DFT results

Compound & Space group & System & experiment & Theory & Remark & Result \\
\hline
ordered W$_{0.5}$Mo$_{0.5}$Se$_2$ & Cmm2 & Va$_{Se}$ center, atomic position 4e: 0, 0.12, 0.33 & - & HSE06 & - & (0/-) defect level above the top of the valence band 0.89 eV; (0/-) defect level below the bottom of the conduction band 0.61 eV \\
Mn$_3$HTe$_2$Br & P222$_1$ & - & - & HSE06 & - & average altermagnetic spin splitting (HSE06) 0.228 eV \\
ZrVF6 & I4/mmm & - & ZrVF6 (Fm-3m): volume 16.74 Å³/atom (diffraction) & PET-OMat-S (machine-learned potential) & - & atomic volume 17.7 Å^3/atom \\
Sc$_6$Te$_2$S & C2/m & - & - & r²SCAN & - & C$_{11}$ 108 GPa; C$_{12}$ 53.7 GPa; C$_{13}$ 50.5 GPa; C$_{22}$ 136 GPa; C$_{23}$ 54.0 GPa; C$_{33}$ 141 GPa \\
BeCsI$_3$ & C2/m & - & - & r2SCAN+rVV10 & - & EFG V$_{zz}$ (Cs) 2.15 ×10²¹ V/m²; electric field gradient asymmetry η at the cesium nucleus 0.23; Cs NQCC (absolute value) 0.178 MHz; highest nuclear quadrupole resonance frequency of cesium 0.038 MHz; EFG V$_{zz}$ (Be) -0.166 ×10²¹ V/m²; electric field gradient asymmetry η at the beryllium nucleus 0.74 \\
beta-cesium monoantimonide & - & - & - & r2SCAN+rVV10 & - & energy separation between the two highest valence bands 0.01 eV \\
TiMn$_2$ZnO$_6$ & R3 & biaxial ε$_∥$ = +1.5%, (0001) plane & - & r2SCAN+rVV10 & doubtful & m$_h$* (harmonic average over directions) 3.168 mₑ \\
Ni2SnBi & Pmmn & - & - & r²SCAN & - & color coordinate L* 78; a* coordinate in CIELAB color space 5; b* 0.00; C* 5 \\